r2SCAN predicts that L10 NiCo (001) (terminated by Co over Ni) has an electron work function of 4.46 eV. r2SCAN+rVV10 gives Na$_6$MgS$_4$O$_{16}$ (space group C2) a volume of 12.1 Å3/atom. As measured, Na6MgS4O16 (P21/c) has a volume of 12.57 Å³/atom (diffraction). PBE0 predicts that a H–Be defect pair (H$_{\mathrm{i}}$–Be$_{\mathrm{B}}$) in cubic boron nitride has an association energy for Be$_{\mathrm{B}}$[-1] + H$_{\mathrm{i}}$[+1] ⇌ (Be$_{\mathrm{B}}$-H$_{\mathrm{i}}$)[0] (energy cost of separating the pair) of 1.80 eV and an association energy for Be$_{\mathrm{B}}$[-1] + H$_{\mathrm{i}}$[-1] ⇌ (Be$_{\mathrm{B}}$-H$_{\mathrm{i}}$)[-2] (energy cost of separating the pair) of -0.30 eV. PET-OMat-S (machine-learned potential) gives AlBa$_6$SbAs (space group P$\bar{6}$) a frequency of the lowest Γ-point optical mode (negative values denote imaginary frequencies) of 35.49 cm⁻¹.